DFT results

KBBF (potassium beryllium fluoroborate) (KBe2(BO3)F2) (R32, #155) / PBEsol, harmonic / ratio of upper to lower edge frequency of the lowest phonon band gap (PBEsol, 1 if no gap) 1.04 / E_ZPE from PBEsol phonons 95.6 meV per atom / S_vib (298 K, PBEsol) 158.4 J/(mol K)
beryllium aluminum oxide (BeAl2O4) (R32, #155) / PBEsol, harmonic / ratio of upper to lower edge frequency of the lowest phonon band gap (PBEsol, 1 if no gap) 1.1 / E_ZPE from PBEsol phonons 95.9 meV per atom / S_vib (298 K, PBEsol) 98.7 J/(mol K) / constant-volume heat capacity at 298 K (PBEsol, harmonic approximation) 108.5 J/(mol K) [experimental value: BeAl2O4 (Pnma): standard entropy = 66.3 J/(mol K) (at 298 K, from the measured heat capacity), heat capacity = 106 J/(mol K) (298.78 K)]
CsSrHTe (P-6m2, #187), element: Sr / PBEsol, harmonic / ratio of upper to lower edge frequency of the lowest phonon band gap (PBEsol, 1 if no gap) 1.14 / E_ZPE from PBEsol phonons 39.9 meV per atom / S_vib (298 K, PBEsol) 165.2 J/(mol K) / mean vibration frequency ⟨ω⟩ of strontium atoms with the PBEsol functional 104 cm-1 / strontium mean force constant ⟨F⟩ calculated with PBEsol 68 N/m / DFT-PBEsol per-axis ⟨u²⟩^(1/2) of Sr at T = 0 K 0.0482 angstrom
antiperovskite Ca3BiN (Pm-3m, #221), element: N, at: R / PBEsol, harmonic / ratio of upper to lower edge frequency of the lowest phonon band gap (PBEsol, 1 if no gap) 1 / E_ZPE from PBEsol phonons 36.0 meV per atom / S_vib (298 K, PBEsol) 159.5 J/(mol K) / minimum R-point phonon frequency from PBEsol (negative values indicate imaginary modes) 74 cm-1 / mean vibration frequency ⟨ω⟩ of nitrogen atoms with the PBEsol functional 355 cm-1 / nitrogen mean force constant ⟨F⟩ calculated with PBEsol 107 N/m
RbZr2N3 (I4/mmm, #139) / PBEsol, harmonic / ratio of upper to lower edge frequency of the lowest phonon band gap (PBEsol, 1 if no gap) 1.08 / E_ZPE from PBEsol phonons 60.1 meV per atom / S_vib (298 K, PBEsol) 131.4 J/(mol K) / constant-volume heat capacity at 298 K (PBEsol, harmonic approximation) 119.4 J/(mol K)
LuOCl (P4/nmm) / PBEsol, harmonic / ratio of upper to lower edge frequency of the lowest phonon band gap (PBEsol, 1 if no gap) 1.48 / E_ZPE from PBEsol phonons 46.6 meV per atom / S_vib (298 K, PBEsol) 84.9 J/(mol K)
YbRhH3 (Pm-3m, #221), element: Rh / PBEsol, harmonic / ratio of upper to lower edge frequency of the lowest phonon band gap (PBEsol, 1 if no gap) 2.67 / E_ZPE from PBEsol phonons 107.8 meV per atom / S_vib (298 K, PBEsol) 95.0 J/(mol K) / wavenumber of the octahedral tilting phonon from DFT-PBEsol (imaginary modes listed as negative) 493 cm-1 / mean vibration frequency ⟨ω⟩ of rhodium atoms with the PBEsol functional 142 cm-1 / rhodium mean force constant ⟨F⟩ calculated with PBEsol 163 N/m
RbLa2CuTeSe3 (Cmcm), element: Rb / PBEsol, harmonic / ratio of upper to lower edge frequency of the lowest phonon band gap (PBEsol, 1 if no gap) 1 / E_ZPE from PBEsol phonons 20.3 meV per atom / S_vib (298 K, PBEsol) 352.0 J/(mol K) / mean vibration frequency ⟨ω⟩ of rubidium atoms with the PBEsol functional 64 cm-1 / rubidium mean force constant ⟨F⟩ calculated with PBEsol 22 N/m / DFT-PBEsol per-axis ⟨u²⟩^(1/2) of Rb at T = 0 K 0.0568 angstrom
ThFeNi2Pt2 (Cmmm, #65) / PBEsol, harmonic / ratio of upper to lower edge frequency of the lowest phonon band gap (PBEsol, 1 if no gap) 1 / E_ZPE from PBEsol phonons 29.0 meV per atom / S_vib (298 K, PBEsol) 216.0 J/(mol K)
YUAs2 (R-3m, #166) / PBEsol, harmonic / ratio of upper to lower edge frequency of the lowest phonon band gap (PBEsol, 1 if no gap) 1.04 / E_ZPE from PBEsol phonons 27.8 meV per atom / S_vib (298 K, PBEsol) 142.4 J/(mol K) / constant-volume heat capacity at 298 K (PBEsol, harmonic approximation) 95.2 J/(mol K)
CaAu5 (P6/mmm, #191), element: Ca / PBEsol, harmonic / ratio of upper to lower edge frequency of the lowest phonon band gap (PBEsol, 1 if no gap) 1 / E_ZPE from PBEsol phonons 17.6 meV per atom / S_vib (298 K, PBEsol) 290.4 J/(mol K) / constant-volume heat capacity at 298 K (PBEsol, harmonic approximation) 146.4 J/(mol K) / mean vibration frequency ⟨ω⟩ of calcium atoms with the PBEsol functional 105 cm-1 / DFT-PBEsol per-axis ⟨u²⟩^(1/2) of Ca at T = 298 K 0.180 angstrom
LiVWO6 (R3, #146) / PBEsol, harmonic / ratio of upper to lower edge frequency of the lowest phonon band gap (PBEsol, 1 if no gap) 1.34 / E_ZPE from PBEsol phonons 73.8 meV per atom / S_vib (298 K, PBEsol) 158.4 J/(mol K)
Lu2ScIr3 (P-3m1, #164) / PBEsol, harmonic / ratio of upper to lower edge frequency of the lowest phonon band gap (PBEsol, 1 if no gap) 1.36 / E_ZPE from PBEsol phonons 24.9 meV per atom / S_vib (298 K, PBEsol) 229.2 J/(mol K) / constant-volume heat capacity at 298 K (PBEsol, harmonic approximation) 144.0 J/(mol K)
Cd (P-3m1) / PBEsol, harmonic / ratio of upper to lower edge frequency of the lowest phonon band gap (PBEsol, 1 if no gap) 1 / E_ZPE from PBEsol phonons 14.4 meV per atom / S_vib (298 K, PBEsol) 52.8 J/(mol K) / constant-volume heat capacity at 298 K (PBEsol, harmonic approximation) 24.6 J/(mol K) [experimental value: Cd (P63/mmc): standard entropy = 51.5 J/(mol K) (298 K); Cd (γ): heat capacity = 25.9 J/(mol K) (single crystal, 298 K)]
LiNdO2 (Pmmn) / PBEsol, harmonic / ratio of upper to lower edge frequency of the lowest phonon band gap (PBEsol, 1 if no gap) 1 / E_ZPE from PBEsol phonons 60.7 meV per atom / S_vib (298 K, PBEsol) 78.4 J/(mol K)
Rb2LiCrF6 (Fm-3m, #225) / PBEsol, harmonic / ratio of upper to lower edge frequency of the lowest phonon band gap (PBEsol, 1 if no gap) 1.07 / E_ZPE from PBEsol phonons 43.9 meV per atom / S_vib (298 K, PBEsol) 279 J/(mol K) / constant-volume heat capacity at 298 K (PBEsol, harmonic approximation) 219 J/(mol K)